First-principles data

formula; symmetry; case; method; remark; result; experiment
HfZrCl8; P2; +1% biaxial strain in the (001) plane; optB88-vdW; -; mean atomic volume 27 Å^3/atom; -
Cd2TiSnO6; R3; -; PET-OMAD-S (machine-learned potential); -; bulk elastic modulus 148 GPa; -
Si2C; Imm2; (100)-oriented surface, slab thickness = 8.1 Å; GGA-PBEsol; -; CBM depth below vacuum 5.0 eV; -
AlH3; R-3c; at 4.5 GPa; GGA-PBEsol; -; mean atomic volume 7 Å^3/atom; AlH3 (Pnnm) at ambient pressure: volume 9.52 Å³/atom (293 K, diffraction)
TiSiC2; P3m1; -; GGA-PBEsol; -; mean atomic volume 11 Å^3/atom; -
RaSrMg2S4; Cm; -; r2SCAN+rVV10; without LO-TO splitting; highest optical phonon frequency at Γ 407 cm^-1; -
K2BaSnS4; Cm; -; r2SCAN+rVV10; -; heat of formation -1.5 eV/atom; -
AuAg2In; P-3m1; -; PBEsol+D3(BJ); -; mean atomic volume 17 Å^3/atom; -
MoCu; P4/mmm; -; MACE-MPA-0 (machine-learned potential); -; lowest optical-branch frequency at the BZ center (negative for an imaginary mode) 141.6 cm^-1; -
YAg3(CN)6; R-3m; -; r²SCAN; -; heat of formation 0.1 eV/atom; -
Sc2InN3; I4/mmm; +0.75% biaxial strain in the (001) plane; PET-OMat-S (machine-learned potential); -; "orientation-averaged phonon thermal conductivity at 300 K 12.18 W/m·K; lattice thermal conductivity perpendicular to the c axis at 300 K 13.39 W/m·K; κ_l,avg (300 K, no isotope scattering) 12.19 W/m·K"; -
Mn2VBr6; P2/m; -; r2SCAN+rVV10; -; mean atomic volume 25 Å^3/atom; -
Cs2Cr2Se3; P21/m; -; GGA-PBE; -; "crystal density 4.04 g/cc; signed distance to the hull of all other phases (positive above) 98 meV atom⁻¹; atomization energy per atom 3.21 eV/atom"; -
B1 PbTe; -; -; GGA-PBE; -; bulk elastic modulus 39 GPa; bulk modulus 41 GPa (cubic, polycrystal, 293 K)
Zn2SSe; P3m1; -; MACE-MPA-0 (machine-learned potential); -; mean atomic volume 22 Å^3/atom; -
K2PtCl6-type Rb2MnCl6; -; -; GGA-PBE; -; "largest site-resolved magnetic moment 2.76 μB; volume magnetization μ_0M 0.00 T; ferromagnetic stabilization energy relative to the lowest competing magnetic order -3 meV per magnetic atom"; -
KCuP3; Fmmm; -; HSE; -; calculated bandgap 0.4 eV; -
face-centered cubic Al; -; (111) biaxial strain, ε = -0.8%; GGA-PBEsol; -; "a 4.004 angstrom; crystal density 2.793 g/cc; average nearest-neighbor distance 2.816 angstrom; shortest bond length from Al to its first coordination sphere 2.816 angstrom; maximum first-shell bond length around aluminum 2.846 angstrom; lattice strain perpendicular to the (111) planes 0.790 %"; "unstrained Al (Fm-3m): a = 4.05 Å; unstrained Al (fcc, Fm-3m): density 2.71 g/cm³ (293 K)"
3R-MoSe2; -; 2D sheet, number of layers: 4; r2SCAN+D3(BJ); -; cleavage energy E_cl 0.5 J m-2; -
Ta4Ni2H3; P-4m2; -; r²SCAN; -; total magnetic moment per atom 0.0 μB/atom; -
B3N2P; I-4m2; -; GFN1-xTB (tight binding); -; "Hill shear modulus 231.3 GPa; Hill Young's modulus E_H 542.8 GPa; C11 621.4 GPa; C12 54.90 GPa; C13 151.3 GPa"; -
B1 MgS; -; -; RPBE; -; effective mass of electrons 0.36 m0; -
rock-salt MgSe; Fm-3m; +5.4% shear strain between [110] and [001]; DFT-LDA; -; "ΔE vs. the undeformed cell 8.167 meV atom⁻¹; shear stress 2.473 GPa"; -
rock-salt NbC; Fm-3m; at 1.5 GPa; GGA-PBEsol; -; "mean density of states in a window of roughly ±0.2 eV centred on E_F 0.359 states/eV per atom; avg. Fermi velocity v_F 8.222 10⁵ m/s; orientationally averaged unscreened plasma frequency 7.612 eV; bulk resistivity × MFP, directional mean 7.042 10⁻¹⁶ Ω m²"; -